Formula & Space group & Case & experimental value & Functional & Remark & Result \\
\hline
hexagonal close-packed silver & - & external pressure of 1.5 GPa & Ag (Fm-3m) at ambient pressure: plasma energy = 9.12 eV (Drude model), plasma energy = 8.88 eV (Drude fit to reflectance), plasma energy = 9.1 eV (300 K, infrared Drude fit) & DFT-PBEsol & - & DOS near E$_F$ (about ±0.2 eV) 0.279 states/eV per atom; average v$_F$ 13.34 10⁵ m/s; directionally averaged bare plasma frequency 9.125 eV; intraband plasma energy for polarisation parallel to the basal plane 9.139 eV; c-axis unscreened plasma energy 9.097 eV; directionally averaged resistivity–mean free path product 8.131 10⁻¹⁶ Ω m² \\
monoclinic IrSbAs & P2$_1$/c & - & density = 11.04 g/cm³ (arsenopyrite, 298 K) & DFT-r2SCAN & - & mass per unit volume 10.76 g/cm3; E$_{coh}$ 4.60 eV atom⁻¹ \\
rhombohedral cesium oxide (Cs$_2$O) & R$\bar{3}$m & (0001) in-plane biaxial strain of -1% & - & DFT-PBE & without LO-TO splitting & top zone-centre optical mode 279 cm^-1 \\
rhombohedral hafnium tin carbide (Hf$_2$SnC) & R$\bar{3}$m & - & - & DFT-r2SCAN & - & formation energy per atom -0.8 eV atom⁻¹ \\
Suzuki-type Li$_6$CoCl$_8$ & - & - & - & DFT-r2SCAN & - & current spin polarization along the optimal direction 0.0 %; maximum altermagnetic spin splitting 0.00 eV; average altermagnetic spin splitting 0.000 eV \\
rhombohedral SnBiSbTe$_4$ & R3m & atomically thin sheet, N = 2 layers & - & DFT-HSE06 & doubtful & CBM depth below vacuum 4.3 eV \\
monoclinic Mg(ClO$_4$)$_2$·4H$_2$O & C2/m & - & volume = 10.97 Å³/atom (348 K, diffraction) & r²SCAN+rVV10 & - & V/N 10 A^3/atom \\
hexagonal CaZn$_5$ & P6/mmm & keeping the CaCu$_5$ lattice & - & DFT-PBE & - & DOS near E$_F$ (about ±0.2 eV) 0.294 states/eV per atom \\
tetragonal WVGeSi$_3$ & P4mm & - & - & DFT-PBEsol & - & lowest zone-center optical phonon frequency (negative if imaginary) 151.4 cm^-1; ρ$_{ph}$(300 K) in the ab plane 14.27 μΩ-cm; phonon-limited electrical resistivity ρ$_c$ at 300 K 41.03 μΩ-cm; λ$_e$-ph 0.176; electron mean free path at 300 K 11.67 nm \\
orthorhombic K$_2$LiInSb$_2$ & Ibam & - & - & DFT-HSE06 & - & calculated direct gap E$_g$^dir 0.98 eV \\
Ti2HfC3 & I4/mmm & - & - & DFT-PBEsol & - & ρλ figure of merit for c-axis transport 31.30 10⁻¹⁶ Ω m²; ν (Hill average) 0.207; isotropic aggregate V$_P$ 7.926 km/s; speed of sound (shear waves, polycrystal) 4.819 km/s; Debye temperature (elastic) 718.2 K \\
K2ZrO3 & Cmc21 & - & K2ZrO3 (Pnma): density = 3.3 g/cm³ (single crystal, X-ray density, X-ray diffraction) & DFT-r2SCAN & - & mass per unit volume 3.37 g/cm3; E$_{coh}$ 5.34 eV atom⁻¹ \\
Pt2Tl & P6/mmm & - & - & DFT-PBEsol & - & mass per unit volume 16.15 g/cm3; density of states at the Fermi energy 0.66 per eV per atom \\
α-scandium & - & -4.5% uniaxial strain parallel to [0001] & unstrained Sc (P63/mmc): resistivity = 70.9 μΩ cm (in the basal plane, 295 K, handbook value); unstrained Sc (hcp, P63/mmc): resistivity = 30 μΩ cm (along c, 298 K) & DFT-PBEsol & - & lowest zone-center optical phonon frequency (negative if imaginary) 149.7 cm^-1; ρ$_{ph}$(300 K) in the ab plane 53.14 μΩ-cm; phonon-limited electrical resistivity ρ$_c$ at 300 K 19.34 μΩ-cm; λ$_e$-ph 0.474; electron mean free path at 300 K 2.708 nm \\
threefold oxygen vacancy next to the dopant in Mg-doped HfO$_2$ at Δμ(O) = −2 eV & - & - & - & DFT-HSE06 & - & first-electron thermal trap depth below the CBM 1.30 eV; effective Hubbard U of the defect 0.684 eV; BE 1.83 eV \\
α-MoCl3 & C2/m & - & volume = 22.22 Å³/atom (diffraction) & r²SCAN+U+rVV10 & - & V/N 24 A^3/atom \\
tetragonal PtBe$_2$ & I4/mmm & - & - & DFT-r2SCAN & - & mass per unit volume 10.31 g/cm3; E$_{coh}$ 4.76 eV atom⁻¹; density of states at the Fermi energy 0.21 per eV per atom \\
tetragonal ZrHfO$_4$ & I4$_1$/a & - & - & DFT-PBEsol & - & electron effective mass 0.80 m0 \\
tetragonal PbTi$_3$O$_8$ & P$\bar{4}$2$_1$m & (100) facet & - & r²SCAN+rVV10 & - & surface ionisation potential from a semi-local functional 7.62 eV; surface electron affinity χ from a semilocal functional 5.83 eV \\
hexagonal ZrWC$_2$ & P$\bar{6}$m2 & - & - & DFT-PBEsol & - & V/N 11 A^3/atom \\
ZrNb2NiB4 & Pmmm & - & - & DFT-r2SCAN & - & mass per unit volume 7.22 g/cm3; E$_{coh}$ 6.77 eV atom⁻¹; density of states at the Fermi energy 0.394 per eV per atom \\
trigonal rubidium hexafluorogermanate (Rb$_2$GeF$_6$) & P$\bar{3}$m1 & - & - & DFT-HSE06 & - & ion-clamped dielectric constant 1.98; lowest zone-centre optical mode frequency 55 cm^-1; maximum zone-center phonon frequency with LO-TO splitting 633 cm^-1 \\
monoclinic KNaB$_2$O$_4$ & C2 & - & - & DFT-r2SCAN & - & mass per unit volume 2.44 g/cm3; energy above the convex hull of competing phases 18 meV atom⁻¹; E$_{coh}$ 5.64 eV atom⁻¹ \\
KNa2CuO2 & I4mm & at 8 GPa & - & DFT-PBEsol & doubtful & electron effective mass 0.93 m0 \\